Calculations on a (011)-oriented Rh5Al3Mn2Be2Se16 surface [P2/m, No. 10] with DFT-r2SCAN yield a surface energy of 0.76 J/m².
With DFT-r2SCAN, we obtain for Nb2MnRh9 [P4/mmm] a states at the Fermi level of 0.73 per eV per atom.
With HSE06 + spin-orbit coupling, we obtain for hole transport in SnCaSr2Se4 [P2/m, No. 10] a highest power factor over relaxation time (300 K) of 8.8 ×10¹⁰ W/(m K² s), a highest power factor over relaxation time (600 K) of 23 ×10¹⁰ W/(m K² s) and a highest power factor over relaxation time (900 K) of 32 ×10¹⁰ W/(m K² s).
Calculations on PdTeSe4 [C2/m] with r2SCAN+rVV10 yield a states at the Fermi level of 0.096 per eV per atom.
With r2SCAN+rVV10, we obtain for a (0001)-oriented Cu3NaS2 surface [R-3m, No. 166] a surface ionization energy of 3.47 eV.
With r2SCAN+rVV10, we obtain for KSbF5 [P1, No. 1] a net moment of 0.00 μB per atom.
With HSE06 + spin-orbit coupling, we obtain for holes in RbLiSO4 [P21/c] (remark: The holes are so heavy that they may hop rather than move in bands, which the calculation assumes) a Seebeck coefficient at 600 K (doping 1e+18 per cm³) of 830 μV/K, a Seebeck coefficient at 600 K (doping 1e+19 per cm³) of 631 μV/K, a Seebeck coefficient at 600 K (doping 1e+20 per cm³) of 433 μV/K and a Seebeck coefficient at 600 K (doping 1e+21 per cm³) of 236 μV/K.
With r2SCAN+rVV10 with HSE06 band edges, we obtain for sulfur-site nitrogen (N_S) in ordered CdSe0.25S0.75 [R3m, No. 160] (site 3a at 0 0 0.06) (remark: further charges may be stable) a unpaired electrons (charge 0) of 1 and a unpaired electrons (charge -1) of 0.00.
Calculations on TiGeO4 [I-4m2, No. 119] (-1% biaxial strain in the (001) plane) with DFT-PBEsol yield an energy relative to the unstrained cell of 2.029 meV/atom and a mean in-plane stress, positive in tension of -3.032 GPa.
With DFT-r2SCAN, we obtain for Hf4EuLa3O14 [R-3m, No. 166] a net moment of 0.27 μB per atom.
Calculations on a neutral arsenic vacancy defect (v_As) in Zn3LaAs3 [Pnma, No. 62] (site 4c at 0.14 0.25 0.57, As-rich) with DFT-r2SCAN yield a unrelaxed formation energy of 2.61 eV.
Calculations on Ca3SF3 [R-3] with DFT-r2SCAN yield a highest phonon frequency of 414 cm-1, a highest longitudinal phonon frequency at gamma of 409 cm-1, a mean phonon frequency of 223 cm-1, a Debye temperature of the mean phonon frequency of 427 K, a widest phonon gap of 0 cm-1 and a zero point energy of 41.4 meV/atom.
Calculations on hole transport in InScO3 [P63/mmc, No. 194] with r2SCAN + spin-orbit coupling yield a Seebeck coefficient at 600 K (doping 1e+18 per cm³) of 851 μV/K, a Seebeck coefficient at 600 K (doping 1e+19 per cm³) of 653 μV/K, a Seebeck coefficient at 600 K (doping 1e+20 per cm³) of 455 μV/K and a Seebeck coefficient at 600 K (doping 1e+21 per cm³) of 259 μV/K.
Calculations on Y3Ir2Si2 [Pbcm] with DFT-r2SCAN yield a net moment of 0.08 μB per atom.
Experiment gives CrSr2O4 (I4/mmm) a band gap of 0.3 eV (film, in-plane optical conductivity). Calculations on CrSr2O4 [P21/c, No. 14] with DFT-HSE06 yield a calculated band gap of 3.62 eV.
With r2SCAN + spin-orbit coupling, we obtain for ZnCo2MnN [P4/mmm, No. 123] an orbital moments (spins along c, N) of 0.003 μB, an orbital moments (spins along a, Co) of 0.063 μB and an orbital moments (spins along a, N) of 0.002 μB.
With DFT-r2SCAN, we obtain for a (010)-oriented Zn4Pt surface [Cmcm, No. 63] a work function of 4.59 eV.
Calculations on Nb2Hf [P-6m2, No. 187] with DFT-PBEsol yield an energy of formation of 0.23 eV per atom.
With rev-vdW-DF2, we obtain for MoRe2Te6 [C2/m, No. 12] (at 2 GPa) a volume of 23.7 Å³ per atom.
Calculations on Tc16Zr4Sc3Li [P3m1, No. 156] with DFT-r2SCAN yield a density of 8.58 g/cm³, an energy above competing phases of 43 meV/atom, a cohesive energy of 5.96 eV/atom and a states at Fermi level of 1.04 per eV per atom.
With DFT-r2SCAN, we obtain for BaBi6O20P4 [P-1, No. 2] an electron Frohlich coupling of 4.94, an electron polaron binding of 243 meV, a hole Frohlich coupling of 7.95 and a mean longitudinal polar phonon of 45 meV.
With DFT-r2SCAN, we obtain for GaAl2BN4 [P21] a volume of 9.9 Å³ per atom.
Calculations on CrMgAgF6 [P-31c, No. 163] with DFT-HSE06 yield an electronic permittivity of 2.25, a refractive index of 1.50, a birefringence of 0.021, a reflectance below the gap of 0.040 and an electronic polarisability of 8.52 Å³ per formula unit.
When MnNiLa2O6 (P21/c) is measured, the saturation moment per atom is 0.425 μB (B-site ordered monoclinic double perovskite, ceramic, 10 K, SQUID-VSM magnetometry). With r2SCAN+U, we obtain for MnNiLa2O6 [P21/c, No. 14] a net moment of 0.50 μB per atom.